In the gas phase, Ru has an electron affinity of 1.05 eV as a free atom.

The element Rh has an electron affinity of 1.14 eV.

Tables give the electron affinity of Pd as 0.56 eV.

The electron affinity of Ag is 1.30 eV.

What is the electron affinity of Cd? It is zero or negative, since the atom doesn't bind an extra electron.

The electron affinity of In is 0.38 eV.

The electron affinity of the Sn atom is 1.11 eV.

The element Sb has an electron affinity of 1.05 eV.

In the gas phase, Te has an electron affinity of 1.97 eV as a free atom.

The measured electron affinity of I is 3.06 eV.